{"formula": "LuNiO3", "sg": "P21/c", "xc": "r2SCAN+U", "single-crystal elastic constant C11 [GPa]": 300, "single-crystal elastic constant C12 [GPa]": 158, "single-crystal elastic constant C13 [GPa]": 128, "single-crystal elastic constant C22 [GPa]": 323, "single-crystal elastic constant C23 [GPa]": 152, "single-crystal elastic constant C33 [GPa]": 316}
{"formula": "Be2 P4 Si1 Sn1", "sg": "I-4", "xc": "DFT-r2SCAN", "remark": "signs depend on the cell's orientation", "d14 (SHG) [pm/V]": 27.3, "d31 (SHG) [pm/V]": -5.78}
{"formula": "Ta6Mo5Au", "sg": "Immm", "xc": "DFT-r2SCAN", "Drude plasma energy ħΩ_p [eV]": 3.70, "root mean square (RMS) electron velocity on the Fermi surface [×10⁵ m/s]": 4.29, "interconnect figure of merit ρλ [×10⁻¹⁶ Ω m²]": 17.0, "lowest free-carrier plasma energy [eV]": 3.47, "largest intraband plasma frequency [eV]": 4.02, "ρλ product along the best axis [×10⁻¹⁶ Ω m²]": 14.8}
{"formula": "InGaP2(100) (P-4m2) [zincblende (110)]/BaTe2(112) (I4/mcm) stack", "xc": "r2SCAN+rVV10", "work of separation per unit area [J/m2]": 0.75, "minimum distance across the interface d_min [Å]": 2.53, "interface dipole (ID) [eV]": 0.72}
{"formula": "C3 N6 Y2", "sg": "C2/m", "case": "Hf_Y, assuming phase equilibrium with the bulk decomposition products", "xc": "r2SCAN with HSE06 band edges", "remark": "further charges may be stable", "formation energy at the VBM for charge state -1 [eV]": 6.49}
{"formula": "Ca1 Cl6 Pu1 Rb1", "sg": "P-31c", "xc": "r2SCAN+rVV10 shifted to the HSE06 gap", "n_⊥c (λ = 589 nm)": 1.61, "index of refraction along c at a wavelength of 589 nm": 1.59}
{"formula": "Ni5 Sn3", "sg": "C2/c", "xc": "DFT-r2SCAN", "Ni-3d N(E_F) per eV per Ni atom": 0.68, "Sn-5s N(E_F) per eV per Sn atom": 0.047, "Sn-5p N(E_F) per eV per Sn atom": 0.34}
{"formula": "Ga(111) (Cmce)/Nb4AlC3(0001) (P6_3/mmc) stack", "xc": "r2SCAN+rVV10", "work of separation per unit area [J/m2]": 3.40, "minimum distance across the interface d_min [Å]": 2.69, "contact potential difference [eV]": -0.137}
{"formula": "Cl6 K2 Sn1", "sg": "P-3m1", "xc": "DFT (LDA)", "remark": "doubtful: it relaxed to a cell whose proportions differ from the given one's by over 8%", "average volume per atom [A^3/atom]": 25.0, "experimental value": "Cl6 K2 Sn1 (P4/mnc): volume 27.61 Å³/atom (diffraction)"}
{"formula": "CsCaAsO4", "sg": "P21/m", "xc": "DFT-r2SCAN", "hole effective mass along the b axis [m_0]": 2.4, "hole band mass in a direction inclined at 2° to [100] [m_0]": 18}
{"formula": "Au1 Cs1 Na2 O2", "sg": "Pnnm", "xc": "DFT-r2SCAN", "⟨q_Bader⟩(Cs) [e]": 0.77, "⟨q_Bader⟩(Na) [e]": 0.86, "⟨q_Bader⟩(Au) [e]": 0.07, "⟨q_Bader⟩(O) [e]": -1.28}
{"formula": "Dy1 Pt1 Sn1", "sg": "P-62m", "xc": "DFT-r2SCAN", "ΔE_f [eV per atom]": -1.20}
{"formula": "P1 V1 Zr1", "sg": "P-62m", "xc": "DFT-PBEsol", "DOS near E_F (about ±0.2 eV) [states/eV per atom]": 0.791, "electron spin polarization in an energy window around E_F [%]": -18.79, "Hill-averaged shear modulus G_H [GPa]": 111.3, "E_VRH [GPa]": 277.1, "elastic stiffness c11 [GPa]": 313.6, "elastic stiffness c12 [GPa]": 115.7}
{"formula": "amorphous Ga30As21Se49 (at.%)", "xc": "r2SCAN+rVV10", "remark": "a learned potential made the glass", "ρ [g cm⁻³]": 4.735, "elastic modulus [GPa]": 35.176, "mean coordination number": 3.120, "average bond length [Å]": 2.453, "per-atom formation energy [eV per atom]": -0.409}
{"formula": "In4 La1 Pd1", "sg": "Cmcm", "case": "(010) slab, terminated by half a layer of In, with In beneath", "xc": "DFT-r2SCAN", "outward displacement of the outermost In atoms relative to the slab centre [Å]": -0.23}
{"formula": "Hg1 Mg1 Te2", "sg": "Pmn2_1", "case": "mobile holes (h⁺)", "xc": "HSE06 with spin–orbit coupling", "Seebeck coefficient at 600 K and a carrier concentration of 1e+18 cm⁻³ [μV/K]": 567, "Seebeck coefficient at 600 K and a carrier concentration of 1e+19 cm⁻³ [μV/K]": 371, "Seebeck coefficient at 600 K and a carrier concentration of 1e+20 cm⁻³ [μV/K]": 191, "Seebeck coefficient at 600 K and a carrier concentration of 1e+21 cm⁻³ [μV/K]": 52}